Simulation summary

SnMgCu2Te4 [I-42m, No. 121], Li(Mg); r2SCAN+rVV10 with HSE06 band edges; (0/−1) level relative to the valence band maximum 0.06 eV; (0/−1) level's depth below the conduction band minimum 0.88 eV
GaLiGeSi4As2 [P3m1, No. 156]; r2SCAN+rVV10; modulus of rigidity 18 GPa; Young's modulus of elasticity 48 GPa
MnLuF7 [P21/m, No. 11]; r2SCAN+U; VB1–VB2 splitting in the spin channel of the VBM 0.01 eV
TiNi6Ge6 [P6/mmm], (10-11) surface, 3.8 Å film; MACE-MPA-0 (machine-learned potential); surface energy per unit area 1.25 J/m²
KPbC2O6 [C2/c, No. 15]; HSE06 hybrid DFT; computed VBM–CBM gap 0.00 eV
BaRhSbO6 [P312]; r2SCAN meta-GGA; VB1–VB2 splitting in the spin channel of the VBM 0.40 eV
BaCoP2O7 [P21/c]; r2SCAN+U; V/N 13.6 Å³/atom [lab value: BaCoP2O7 (P-1): volume 12.73 Å³/atom (diffraction)]
NbLaCa2O6 [R3, No. 146]; DFT (PBEsol) (remark: without LO-TO splitting); highest phonon wavenumber at q = 0 (without LO–TO splitting) 713 cm^-1
Ga2ZnPo4 [P-42m, No. 111]; r2SCAN+rVV10 shifted to the HSE06 gap; refractive index at 589 nm (E ⊥ c) 3.88; real part of the refractive index for E ∥ c at 589 nm 4.33
Zr12AgZn3 [P4/mmm]; r2SCAN meta-GGA; ΔHf -0.08 eV per atom
Sr10Sb2Te7 [R-3m, No. 166]; G0W0 from r2SCAN (with r2SCAN's spin-orbit coupling added); smallest direct bandgap in single-shot GW (G₀W₀) with spin–orbit effects 2.33 eV; lowest direct bandgap relative to the fundamental bandgap (one-shot GW with spin-orbit interaction) 0.35 eV
film of titanium cobalt antimonide (110) on silver aluminum selenide (101); r2SCAN+rVV10; separation work 1.44 J/m²; shortest nearest-neighbour distance across the interface 2.41 Å; interfacial dipole -0.400 eV
AlInMgS4 [I-4, No. 82], n-type conduction; HSE06 + spin-orbit coupling; peak τ-scaled power factor σS²/τ at 300 K 2.2 ×10¹⁰ W/(m K² s); peak τ-scaled power factor σS²/τ at 600 K 6.0 ×10¹⁰ W/(m K² s); peak τ-scaled power factor σS²/τ at 900 K 11 ×10¹⁰ W/(m K² s)
AuNi4Se8 [F-43m, No. 216]; r2SCAN meta-GGA; PDOS(EF) of nickel 3d orbitals per eV per atom of Ni 0.68; PDOS(EF) of gold 5d orbitals per eV per atom of Au 0.21; PDOS(EF) of selenium 4p orbitals per eV per atom of Se 0.59
Mo12Zn11CuO48 [P1, No. 1]; r2SCAN+U; magnetic moment per atom 0.01 μB/atom
Cr2P [P-62m, No. 189]; r2SCAN meta-GGA (remark: metallic, and in good metals electrons carry most of the heat); bulk/shear modulus ratio 1.38; longitudinal elastic wave velocity (vl) 6.14 km/s; transverse wave speed cT 3.73 km/s; mean sound velocity vm 4.12 km/s; Debye temperature 519 K; theoretical minimum κL 1.4 W/mK